Calculated properties

Q: What does r2SCAN+rVV10 give for F-43m BP(110) on P2/c ZnWO4(010)?
A: The ideal work of separation is 0.645 J/m^2, the shortest film–substrate distance is 1.46 Å and the interfacial dipole energy is 0.815 eV.

Q: What does r2SCAN meta-GGA give for MoRu₃Al₂ in Cmmm?
A: The enthalpy of formation is -0.53 eV atom⁻¹.

Task: estimate the DFT (PBEsol) result for ScZr₅Ru₄ (110) in P4/mmm (9.2 Å thin film).
Answer: E_surf 1.92 J/m^2

Q: What does r2SCAN meta-GGA give for barium fluorozirconate in Fm3̄m?
A: The enthalpy of formation is -4.11 eV atom⁻¹.

Q: What does r2SCAN+rVV10 give for BaMg₂Bi₂ in P3̄m1?
A: The square root of the per-axis mean-square displacement (MSD) of Ba at 0 K is 0.041 Å, the square root of the per-axis mean-square displacement (MSD) of Mg at 0 K is 0.063 Å and the square root of the per-axis mean-square displacement (MSD) of Bi at 0 K is 0.036 Å.

Q: What does r2SCAN meta-GGA give for a Cd₃Lu gate on HfO₂ (remark: a learned potential made the glass; this method failed a lab check: effective work function on HfO₂)?
A: The metal gate effective work function is 3.473 eV.

Task: estimate the RPA@r2SCAN result for L12 Pt3Sn in Pm-3m.
Answer: enthalpy of formation -0.45 eV atom⁻¹
Measurements on it find a formation enthalpy of -200 kJ/mol, or -0.52 eV per atom (at 298 K, by direct calorimetry).

Task: estimate the self-consistent phonons (a learned potential corrected by r2SCAN+rVV10, on DFT's structure as the potential relaxed it when warm) result for SnSbSe₃ in R3m (temperature: 300).
Answer: minimum T with no imaginary phonon modes (SCPH + r²SCAN-corrected MLIP) 0.0 K and degree of anharmonicity σ at 300 K from SCPH with a machine-learned potential corrected to r2SCAN, neglecting zero-point vibrations 0.32

Task: estimate the r2SCAN meta-GGA result for zirconium disulfate in Pnma.
Answer: largest principal value of the r2SCAN BTE lattice thermal conductivity tensor at 300 K 1.49 W m⁻¹ K⁻¹

Task: estimate the r2SCAN meta-GGA result for LuNbOs₂ in P4/mmm.
Answer: Lu 5d partial density of states at the Fermi level per eV per Lu atom 0.11, Lu 4f partial density of states at the Fermi level per eV per Lu atom 0.002, Nb 4d partial density of states at the Fermi level per eV per Nb atom 0.20 and Os 5d partial density of states at the Fermi level per eV per Os atom 0.13

Task: estimate the r2SCAN meta-GGA result for SnMo₆S₈ in R3̄.
Answer: resistivity × MFP, worst axis 36.9 ×10⁻¹⁶ Ω m²

Q: What does r2SCAN+rVV10 give for RbMnPS₄ in I4/mcm?
A: The shortest P–S distance is 2.06 Å, the shortest Mn–S distance is 2.45 Å and the shortest Rb–S distance is 3.43 Å.

Q: What does DFT (PBEsol) give for CoNi₂Ag₃In₆ in Pm?
A: The computed band gap Eg is 0.00 eV.

Task: estimate the r2SCAN meta-GGA result for Sr₃Ca₄ in Immm.
Answer: volume 48.6 A^3/atom

Q: What does r2SCAN meta-GGA give for Ag₄Mg₅Tl in P4/mmm ((001)-plane biaxial strain: +1.5%)?
A: The volume is 19.5 A^3/atom.

Q: What does r2SCAN meta-GGA give for CrHfN in P4/nmm?
A: The enthalpy of formation is -1.21 eV atom⁻¹.

Q: What does r2SCAN with spin–orbit coupling give for C8H4F4N2O in P-1?
A: The spin-orbit-induced spin splitting in the valence band is 0.00 meV, the spin-splitting coefficient αVB is 0.00 eV Å, the conduction-band spin splitting is 0.00 meV and the linear spin-splitting coefficient of the conduction band is 0.00 eV Å.

Q: What does HSE06 hybrid DFT give for Li4MnV3(PO4)4 in Pm?
A: The computed band gap Eg is 3.94 eV.

Task: estimate the r2SCAN meta-GGA result for Sc₂WN₄ in P2₁/c.
Answer: theoretical density 7.02 g/cc and cohesive energy (E_coh) 6.39 eV atom⁻¹

Task: estimate the r2SCAN meta-GGA result for the (10-10) surface of HfRuSi in P-62m (ending in Hf over Si).
Answer: mean in-plane tensile surface stress 4.3 N/m

Task: estimate the r2SCAN meta-GGA result for Ca₂NiPt₄Ge₃ in P4̄m2.
Answer: resistivity × MFP, worst axis 26.7 ×10⁻¹⁶ Ω m²

Q: What does r2SCAN+U give for Cs₂K₄Fe₂O₅ in C2/m?
A: The K/G is 2.75, the compressional wave velocity is 3.85 km/s, the transverse elastic wave velocity vt is 1.90 km/s, the average sound speed v_avg is 2.14 km/s, the Debye temperature θD is 230 K and the κph,min is 0.56 W m⁻¹ K⁻¹.

Q: What does r2SCAN+rVV10 give for ordered CdTe₀.₂₅Se₀.₂₅S₀.₅ (001) in I4̄2m (terminated by a half layer of Cd over TeSe, from the bulk band edges)?
A: The conduction band minimum below the vacuum level is 4.41 eV.

Q: What does DFT (PBEsol) give for ZrSe in Cmcm?
A: The DOS within ~0.4 eV of EF is 0.373 states/eV per atom and the total energy with respect to the P6̄m2 structure is 62.31 meV per atom.

Q: What does DFT (PBEsol) give for the (100) surface of YPdAuAg in I-4m2 (8.3 Å film)?
A: The DOS within ~0.2 eV of EF is 0.700 states/eV per atom.

Task: estimate the HSE06 hybrid DFT result for LiPr₄IrO₈ in Cmmm (remark: 4f levels left out).
Answer: computed band gap Eg 1.65 eV

Q: What does DFT-LDA give for BiN₂F₅ in Immm?
A: The computed minimum vertical band gap is 2.515 eV.

Task: estimate the PBEsol+SOC result for NiPtO₃ in R3̄.
Answer: highest spin moment of any atom 1.406 μB and largest single-atom μ_orb (magnitude) 0.087 μB

Q: What does r2SCAN with spin-orbit coupling, by independent particles and with the shift to HSE06's gap give for Cs₂Mg₂Te₃ in C2/m (gap: HSE06, wavelength: 589, thickness: 500)?
A: The spread of the absorption onset energy E_onset between polarisations (with SOC) is 0.40 eV, the α at 589 nm with spin–orbit interaction is 0 per μm, the upper limit of solar power conversion efficiency (PCE) for a 500 nm film with SOC included is 6.5 % and the electronic part of the relative permittivity at the IPA level with spin-orbit effects is 4.64.

Task: estimate the r2SCAN with spin–orbit coupling result for TlAs₂O₆ in P3̄1m.
Answer: intrinsic σ/τ at 900 K 0.00091 ×10¹⁸ per Ω m s

Task: estimate the r2SCAN meta-GGA result for CuMg30AlO32 in P4/mmm.
Answer: convex hull distance ΔE_hull 31 meV per atom, cohesive energy (E_coh) 5.24 eV atom⁻¹ and theoretical density 3.72 g/cc

Task: estimate the GW (G0W0 from PBEsol) result for a sheet of AlB3N2P2 in Cm (2 layers).
Answer: computed minimum vertical band gap 3.334 eV